Simulation summary

[r2SCAN] FeSn3 in I41/acd: volume = 22.8 Å³ per atom
[optB88-vdW] Pd: volume = 15.3 Å³ per atom; vs measured: volume 14.71 Å³/atom (diffraction)
[r2SCAN] tetragonal Mn2B in I4/mcm: volume = 9.2 Å³ per atom; vs measured: volume 9.29 Å³/atom (diffraction)
[BEEF-vdW] tetragonal CsCaP in P4/nmm, +0.5% (001) biaxial strain: volume = 36.1 Å³ per atom